When ordered Sc$_{0.5}$Ga$_{0.5}$N [R$\bar{3}$m] is calculated with TASK, the calculated minimum direct band gap is 3.830 eV.
When wurtzite magnesium selenide [P6$_{3}$mc] is calculated with HSE06@PBE, the calculated minimum direct band gap is 3.566 eV. Experimentally, MgSe (zinc blende, F-43m) has a band gap of 4.05 eV (300 K).
When wurtzite boron phosphide is calculated with HSE06 hybrid DFT, the calculated minimum direct band gap is 3.639 eV. Experiment gives BP (F-43m) a smallest direct gap of 4.25 eV (film, photo- and electroreflectance).
We ran WC on ScCu$_{3}$In$_{2}$O$_{6}$ [C2/m] (under biaxial strain of -0.8% in the (001) plane) and found that its calculated minimum direct band gap is 1.109 eV.
When rock-salt zinc oxide [Fm$\bar{3}$m] (pressure: 12 GPa) is calculated with GW (G0W0 from PBE), the calculated minimum direct band gap is 4.053 eV. In the lab, ZnO (P63mc) at ambient pressure shows a band gap of 3.44 eV (0 K).
When GeSi4 [R-3m] is calculated with DFT (PBE), the calculated minimum direct band gap is 1.203 eV.
We ran DFT (PBE) on indium phosphide (uniaxial [111] strain of +2%) and found that its calculated minimum direct band gap is 0.547 eV. In the lab, unstrained InP (zincblende, F-43m) shows a band gap of 1.34 eV (298 K, direct).
When cubic cesium potassium antimonide (pressure: 6 GPa) is calculated with GW (G0W0 from PBE), the calculated minimum direct band gap is 2.323 eV. Experiment gives CsK2Sb (Fm-3m) at ambient pressure a band gap of 1.0 eV.
When vacancy-ordered double perovskite cesium tellurium bromide [Fm$\bar{3}$m] is calculated with HSE06@PBE, the calculated minimum direct band gap is 2.936 eV.
When zinc-blende beryllium telluride is calculated with DFT (PBEsol), the calculated minimum direct band gap is 3.605 eV. Experiment gives it a smallest direct gap of 4.2 eV.
When antifluorite beryllium carbide (under biaxial strain of +1.5% in the (001) plane) is calculated with DFT (PBE), the calculated minimum direct band gap is 3.856 eV.
We ran GW (G0W0 from PBE) on MgBe$_{2}$N$_{2}$ [P$\bar{3}$m1] (uniaxial [0001] strain of -0.5%) and found that its calculated minimum direct band gap is 6.830 eV.